Measurements on unstrained BiFeO3 (R3c) find a volume of 12.36 Å³/atom (296 K, diffraction). When R-phase BFO ((112̄0) biaxial strain, ε = -1%) is calculated with SevenNet-l3i5 (machine-learned potential), the volume per atom is 12.8 Å³/atom.

We ran r2SCAN meta-GGA on SrLa₂MgRh [#123] and found that its volume per atom is 34.0 Å³/atom.

We ran PET-OMAD-S (machine-learned potential) on Zr3Pd4BiAs3 [I222] and found that its volume per atom is 20.9 Å³/atom.

We ran r2SCAN+U on CuMgCoO3 [Cm] and found that its volume per atom is 9.7 Å³/atom.

We ran r2SCAN meta-GGA on Hf₂CoGa [#11] and found that its volume per atom is 17.3 Å³/atom.

We ran DFT (PBEsol) on TaAg [#12] and found that its volume per atom is 16.9 Å³/atom.

When SnSi₂Ge₂C [#7] ((2,2) superlattice) is calculated with DFT (PBEsol), the volume per atom is 19.0 Å³/atom.

When TiRuBi₂O₈ [#38] is calculated with SevenNet-0 (machine-learned potential), the volume per atom is 13.6 Å³/atom.